DFT (r2SCAN) gives tetragonal Sc2Pt2Sn (space group P4/mbm, #127) a partial DOS of Sc 3d states at EF per eV and Sc atom of 0.64, a partial DOS of Pt 5d states at EF per eV and Pt atom of 0.16, a partial DOS of Sn 5s states at EF per eV and Sn atom of 0.036 and a partial DOS of Sn 5p states at EF per eV and Sn atom of 0.36.

HSE06+D3 predicts that rhombohedral AuCN (space group R3m, #160) has a mean atomic volume of 21 Å3/atom.

DFT (r2SCAN) predicts that cubic Fe4Co4GaAl4Si3 (space group P-43m, #215) has an enthalpy of formation of -0.4 eV/atom.

optB86b-vdW predicts that pyrite FeS2 (space group Pa-3, #205) has a B0 of 165 GPa. When it is measured, the bulk modulus is 148 GPa (pyrite, 298 K, Drickamer press XRD compression).

r2SCAN+rVV10 predicts that La2YCoBi (space group P4/mmm) has a nearest-neighbour bond length d(La–Co) of 2.53 Å, a nearest-neighbour bond length d(Y–Co) of 2.77 Å and a nearest-neighbour bond length d(Y–Bi) of 3.58 Å.

r2SCAN+rVV10 predicts that monoclinic B4P2Br4 (space group P21/c, #14) has a number of 2p electrons per boron atom in filled states of 2.3, a number of 3p electrons per phosphorus atom in filled states of 2.9, a number of 4p electrons per bromine atom in filled states of 5.2 and an occupied Br 4p band center relative to the valence band maximum of -2.13 eV.

r2SCAN+U predicts that rhombohedral CoTiF6 (space group R-3, #148) has an average electron effective mass of 42.00 mₑ.

DFT (r2SCAN) predicts that Ti2SbP (space group P63/mmc) has a λep of 0.14, a share of the total EPC constant due to the three lowest-frequency phonon branches of 10 %, a critical temperature for superconductivity of 0.00 K, an anisotropic Tc of 0.00 K, a phonon-enhanced Sommerfeld coefficient of 3.5 mJ/(K² mol of formula units) and a N(EF) for both spins of 0.32 per eV per atom.

DFT (r2SCAN) gives metanatrolite (Na2Al2Si3O10) (space group C2, #5) (remark: signs depend on the cell's orientation) a piezo constant e34 of 0.01 C/m2 and a piezo constant e36 of 0.10 C/m2.

r2SCAN+rVV10 gives triclinic C34H22F4 (space group P-1, #2) an energy above hull (E_hull) of 216 meV per atom, a cohesive energy of the solid of 5.39 eV/atom and a theoretical density of 1.43 g cm⁻³.

DFT (r2SCAN) gives AgB3O5 (space group Pna21) an rms displacement of O along the a axis at 298 K of 0.071 Å, an rms displacement of O along the b axis at 298 K of 0.069 Å and a root-mean-square displacement of oxygen along the c axis at 298 K of 0.086 Å.

DFT (r2SCAN) predicts that Mg3Rh2Ag (space group P4/mmm) has an enthalpy of formation of -0.4 eV/atom.

DFT (r2SCAN) gives rhombohedral Rb2NbTe3O12 (space group R-3m, #166) a net spin moment of 0.0 μ_B/atom.

hybrid DFT (HSE06) gives antiperovskite Fe3AgN a computed electronic band gap of 0.0 eV.

r2SCAN+U+rVV10 predicts that orthorhombic FeI3Cl4 (space group Imm2, #44) has an energy above hull (E_hull) of 113 meV per atom, a theoretical density of 3.31 g cm⁻³ and a formation energy E_f calculated with spin–orbit coupling (SOC) of -0.473 eV/atom.

DFT (r2SCAN) predicts that orthorhombic Sr2ZnGe3 (space group Fmmm, #69) has a R at λ = 450 nm of 46 %, a R at λ = 550 nm of 38 %, a R at λ = 633 nm of 34 % and a R at λ = 650 nm of 35 %.

DFT (r2SCAN) gives Al2Te2O7 (space group C2/c) an energy above hull (E_hull) of 93 meV per atom, a cohesive energy of the solid of 4.87 eV/atom, a theoretical density of 4.47 g cm⁻³ and a formation energy E_f calculated with spin–orbit coupling (SOC) of -1.987 eV/atom.

DFT (r2SCAN) predicts that monoclinic CaCu2Sn2 (space group C2/m, #12) (-1% [001] uniaxial strain) has a cell parameter a of 10.96 Å, a cell length b of 4.233 Å, a lattice parameter c of 4.756 Å, a theoretical density of 6.382 g cm⁻³, an average nearest-neighbour interatomic distance of 2.663 Å and a shortest bond length from Ca to its first coordination sphere of 3.102 Å. Experiment gives CaCu2Sn2 (C2/m) a = 10.943, b = 4.222, c = 4.834 Å (diffraction, on the paper's own axes).

r2SCAN+rVV10 predicts that P-62m Pd2Si(11-21) grown on I4/mcm CuAl2(211) has an ideal work of separation (W_sep) of 2.76 J m⁻², a shortest nearest-neighbour distance across the interface of 2.35 Å and a work function of Pd2Si minus that of CuAl2 of 0.823 eV.

r2SCAN+rVV10 gives tetragonal Ba2Ag4Sb3As (space group P-4m2, #115) a N(EF) of 0.37 per eV per atom.

r2SCAN+rVV10 predicts that Ag2GeTeS2 (space group Imm2) has a B0 of 56 GPa.

r2SCAN+U predicts that La2NiMnO6 (space group Cc) has an enthalpy of formation of -2.8 eV/atom.

DFT (r2SCAN) predicts that rhombohedral B3AlAsSb3 (space group R3m, #160) has a lowest q = 0 optical phonon frequency ν_opt (minus sign if imaginary) of 51.34 cm^-1.

DFT (LDA) gives Ca2SnSe2S (space group Imm2) (+0.75% biaxial strain in the (001) plane) a computed min. direct gap of 1.367 eV.